Calculated properties

PBEsol run on MoSiC₂ (P4̄m2), Al(Mo), 1 in 8 finished: substitution energy = -1.72 eV
PBEsol run on rock-salt zirconium mononitride, -2.25% biaxial strain in the (001) plane finished: lowest optical phonon at the zone centre (negative if imaginary) = 477.0 cm⁻¹, resistivity from phonons at 300 K (in the basal plane) = 8.928 μΩ cm, resistivity from phonons at 300 K (along c) = 12.46 μΩ cm, electron-phonon coupling constant λ = 0.664, electrons' mean free path at 300 K = 6.811 nm [measured: unstrained ZrN (Fm-3m): electron–phonon coupling constant = 0.67; unstrained ZrN (rock-salt, Fm-3m): resistivity = 13.6 μΩ cm (bulk, approximate)]
PBEsol run on fcc Ir (Fm-3m), +3% biaxial strain in the (001) plane finished: volume = 14.6 Å³ per atom [measured: unstrained Ir (Fm-3m): volume = 14.15 Å³/atom (diffraction)]
vdW-DF-cx run on TiNbCl (P-3m1) finished: density = 5.33 g/cm³, states at Fermi level = 0.58 per eV per atom
PBE run on Mg₃Al₅ (Amm2) finished: volume = 18.6 Å³ per atom
r²SCAN+rVV10 with independent particles and G0W0's gap, at 1064 nm run on Nb₃TeBr₇ (P3m1) finished: birefringence at 1064 nm, if that lies below the direct gap = 0.325, refractive index at 1064 nm, if that lies below the direct gap = 2.83
r2SCAN run on NaCaMn₂O₅ (Pmc2₁) finished: largest atomic moment = 3.04 μB, magnetisation = 0.12 T, lead of parallel spins over the best other order = -27.9 meV per magnetic atom
BLYP run on A15 trivanadium silicide finished: density of states within about 0.2 eV of the Fermi level = 1.665 states/eV per atom